At the r2SCAN meta-GGA level, NaNO2 (Imm2) shows an elastic modulus C33 of 73.2 GPa, an elastic modulus C44 of 15.3 GPa and an elastic modulus C66 of 10.1 GPa.
According to r²SCAN0, rhombohedral Sb has an elastic modulus C33 of 26.6 GPa, an elastic modulus C44 of 32.3 GPa and an elastic modulus C66 of 35.4 GPa. Measurements on it find a C33 of 42.7 GPa (trigonal, single crystal, 298 K, adiabatic), a C44 of 39.5 GPa (single crystal, 298 K) and a C66 of 34.2 GPa (single crystal, ultrasonic pulse echo).
According to r²SCANh, rutile MnF2 (No. 136) has an elastic modulus C33 of 174 GPa, an elastic modulus C44 of 29.8 GPa and an elastic modulus C66 of 74.6 GPa. Measurements on MnF2 (P42/mnm) find a C33 of 165.3 GPa (295 K, average of earlier room-temperature measurements), a C44 of 30.9 GPa (295 K, average of earlier room-temperature measurements) and a C66 of 74.42 GPa (single crystal, 200 K, ultrasonic velocity).
At the r2SCAN meta-GGA level, Ir3Pt4Cu (P4/mmm) (on the lattice of Co3Pt4Cu) shows an elastic modulus C33 of 530.8 GPa, an elastic modulus C44 of 209.6 GPa, a νH of 0.337, a polycrystalline longitudinal sound velocity of 5.345 km/s, a shear sound speed (polycrystalline) of 2.650 km/s and a θD^el of 373.0 K.
According to DFT (PBEsol), Au2 Ir1 Zn5 (No. 139) has an elastic modulus C33 of 186.6 GPa, an elastic modulus C44 of 75.61 GPa, a νH of 0.358, a polycrystalline longitudinal sound velocity of 4.103 km/s, a shear sound speed (polycrystalline) of 1.931 km/s and a θD^el of 265.9 K.
According to DFT (PBEsol), Ca3 Eu1 Zn2 (No. 99) has an elastic modulus C33 of 42.33 GPa, an elastic modulus C44 of 19.23 GPa, a maximum local spin moment of 6.866 Bohr magnetons, a νH of 0.217, a polycrystalline longitudinal sound velocity of 3.659 km/s and a shear sound speed (polycrystalline) of 2.199 km/s.
At the HSE06 hybrid DFT level, Ta3W2Ni (P4/mmm) shows an elastic modulus C33 of 388.8 GPa, an elastic modulus C44 of 45.48 GPa, a νH of 0.378, a polycrystalline longitudinal sound velocity of 4.412 km/s, a shear sound speed (polycrystalline) of 1.953 km/s and a θD^el of 260.2 K.
According to DFT (PBEsol), B1 In1 P2 (No. 156) has an elastic modulus C33 of 261.0 GPa, an elastic modulus C44 of 33.69 GPa, a νH of 0.315, a hardness (Vickers, empirical estimate) of 5.592 GPa, a polycrystalline longitudinal sound velocity of 5.584 km/s and a shear sound speed (polycrystalline) of 2.902 km/s.
According to rVV10, Mg2 O2 Pb1 S2 Sr1 (No. 156) has an elastic modulus C33 of 92.93 GPa, an elastic modulus C44 of 30.45 GPa and a νH of 0.312.
According to vdW-DF-cx, rock-salt RbCl (Fm-3m) has an elastic modulus C33 of 38.7 GPa, an elastic modulus C44 of 4.4 GPa and an elastic modulus C66 of 4.4 GPa. Experiment gives it a C44 of 4.7 GPa (rock salt, single crystal).
According to DFT (PBEsol), ordered Zr0.5Ti0.5NiCuIn (No. 115) has an elastic modulus C33 of 189.7 GPa, an elastic modulus C44 of 82.66 GPa, a νH of 0.333, a polycrystalline longitudinal sound velocity of 5.101 km/s, a shear sound speed (polycrystalline) of 2.555 km/s and a θD^el of 347.2 K.
At the r2SCAN meta-GGA level, B1 Ti1 (No. 141) shows an elastic modulus C33 of 450.6 GPa, an elastic modulus C44 of 198.4 GPa, a νH of 0.144, a polycrystalline longitudinal sound velocity of 10.26 km/s, a shear sound speed (polycrystalline) of 6.617 km/s and a θD^el of 985.8 K. When B1 Ti1 (Pnma) is measured, the Debye temperature is 662 K (calorimetric, traces of TiB2, low-temperature specific heat).
According to AM05, scheelite-type HfGeO4 has an elastic modulus C33 of 336 GPa, an elastic modulus C44 of 78.2 GPa and an elastic modulus C66 of 101 GPa.
According to DFT (PBEsol), Cu1 In1 Ni2 Sb1 (No. 156) has an elastic modulus C33 of 214.6 GPa, an elastic modulus C44 of 51.20 GPa, a νH of 0.323, a polycrystalline longitudinal sound velocity of 4.748 km/s, a shear sound speed (polycrystalline) of 2.430 km/s and a θD^el of 324.7 K.
According to DFT-LDA, LaRu4Sb12 (Im-3) has an elastic modulus C33 of 221 GPa, an elastic modulus C44 of 43.8 GPa and an elastic modulus C66 of 43.8 GPa.
According to DFT (PBE), GdFeO3 (Pnma) has an elastic modulus C33 of 257 GPa, an elastic modulus C44 of 75.0 GPa and an elastic modulus C66 of 98.6 GPa.